DFT-r2SCAN run on Ti4NbNi5Sn5 (R3m, no. 160) finished: Vzz(Nb) = -1.76 ×10²¹ V/m², asymmetry parameter η of the Nb EFG tensor = 0.00, magnitude of the Nb quadrupole coupling constant = 13.6 MHz, highest zero-field quadrupole resonance frequency of the Nb nuclei = 2.27 MHz
r2SCANh run on theta-CuAl2 finished: compression modulus = 115 GPa [measured: bulk modulus = 117 GPa (powder, equation of state fit)]
DFT-PBEsol run on TaB2 (Pmmn), on the lattice of WB2 finished: density of states within about 0.2 eV of the Fermi energy = 0.498 states/eV per atom
r2SCAN+rVV10 run on SrRhBi3 (Pmn21) finished: unscreened free-carrier plasma energy ħω_p = 3.08 eV, lowest unscreened intraband plasma energy over electric-field directions = 2.95 eV, lowest plasmon energy ħω_pl = 13.24 eV, solar-weighted absorptance of an optically thick sample = 44 %, visible light transmission (VLT) through a 10 nm film = 24 %, width of the hyperbolic region = 0.00 eV
PBEsol+DMFT at 600 K with J = 0.5 eV and a fixed double counting run on YCr2Si2 (I4/mmm, no. 139), j: 0.5, double counting: fixed, bands: pbesol, kelvin: 600 finished: spectral weight on magnetic ions normalised to the total at the poorer edge of the DMFT energy gap, assigned 0 if there is no gap or a broad band sets it = 0.00 %
DFT-PBEsol run on Cs2HgSnSe4 (I-4, no. 82) (remark: without LO-TO splitting) finished: highest Γ-point phonon frequency = 225 cm⁻¹
DFT-HSE06 run on La6As2P3Se (P-1, no. 2), neutral As_P center (site 2 of 2), 36-atom cell, from the pure elements (remark: doubtful: it includes the strain energy of another functional's geometry) finished: defect formation energy = -0.02 eV
r2SCAN+rVV10 with HSE06 band edges run on cubic CaF2(111)/rhombohedral YOF(0001) heterostructure finished: VBO (film relative to the substrate) = -2.80 eV, CBO (film relative to the substrate) = 0.03 eV